PBE0 predicts that CsNaLiAlO3 (Ama2) has a magnetization M of 0.0 μB per atom. r²SCAN predicts that Mn3Fe2Co2 (Fmmm) (+2.4% uniaxial strain along [001]) has a magnetization M of 2.9 μB per atom. HSEsol gives beta-NaFeO2 (remark: in its own antiferromagnetic order) a magnetization M of 0.0 μB per atom. When NaFeO2 (R-3m) is measured, the saturation moment per atom is 1.25 μB (in a saturating field, pulsed-field magnetization to 25 T). r²SCAN gives Na2PaUO6 (P21/c) a magnetization M of 0.1 μB per atom. r2SCAN+U predicts that Sr2FeZrO6 (Fm-3m) has a magnetization M of 0.0 μB per atom. r²SCAN gives BaLa5Ga3 (P21/c) a magnetization M of 0.2 μB per atom. r2SCAN+rVV10 gives CaLaNi2 (R3m) a magnetization M of 0.0 μB per atom. r2SCAN+rVV10 predicts that K2Cd3Te4 (C2/c) has a magnetization M of 0.0 μB per atom.